First-principles data

crystal & symmetry & case & theory & V/N [Å³/atom] & expt. \\
\hline
frankdicksonite (BaF2) & - & 8 GPa & PBEsol & 17 & BaF2 (Fm-3m) at ambient pressure: volume = 19.86 Å³/atom (diffraction) \\
rock salt ZrN & Fm-3m & - & PET-OMat-S (machine-learned potential) & 12 & volume = 11.99 Å³/atom (diffraction) \\
elpasolite Cs2LiLaCl6 & Fm-3m & - & r²SCAN+rVV10 & 30 & - \\
rock salt SrTe & Fm-3m & (110) plane strained biaxially by -1.2% & PBE & 37 & - \\
InP & - & 4 GPa & PBEsol+D3(BJ) & 24 & InP (F-43m) at ambient pressure: volume = 25.41 Å³/atom (diffraction) \\
Li4P2Se6 & P-31m & - & r²SCAN+rVV10 & 20 & - \\
CdZn & Fd-3m & - & PBEsol & 18 & - \\
CsHoF4 & P4/mmm & - & r²SCAN+rVV10 & 21 & - \\
DyZnSb2 & P4/nmm & - & r2SCAN & 24 & - \\
Mg2VN3 & Cmc21 & - & r2SCAN & 12 & - \\
ZrBeC & P63/mmc & - & PBE & 10 & - \\
MnFe2O4 & R3m & - & r2SCAN & 11 & MnFe2O4 (Fd-3m): volume = 10.96 Å³/atom (diffraction) \\